compound	symmetry	case	theory	remark	electronic heat capacity coefficient [mJ/(mol K²)]	experimental value
iron dioxide (FeO2)	P4_2nm, no. 102	-0.8% uniaxial strain along [100]	PBEsol+DMFT	-	56.40	-
TaCo2Al	Fm-3m	(110) surface, 6.2 Å film	PBEsol+DMFT	-	11.312	-
Pt1 Ru2	P-6m2, no. 187	-	PBEsol+DMFT	doubtful: differences from other cells or methods may come from unequal k-meshes, smearings or other settings	9.153	-
Ni3 Sn1	Pmmn, no. 59	-	PBEsol+DMFT	-	7.616	Ni3 Sn1 (P63/mmc): Sommerfeld coefficient = 9 mJ/(mol K²) (from the heat capacity, on a polycrystal)
Al1 Ti2	Immm, no. 71	-	PBEsol+DMFT	-	5.256	-
(100) Mo1 O6 Ti1 V1 surface	P4_2nm, no. 102	4.7 Å film	PBEsol+DMFT	-	81.531	-
SrRu2Ge2	I4/mmm	-	PBEsol+DMFT	-	5.340	-
IrNi5	Cmmm	-	PBEsol+DMFT	-	41.178	-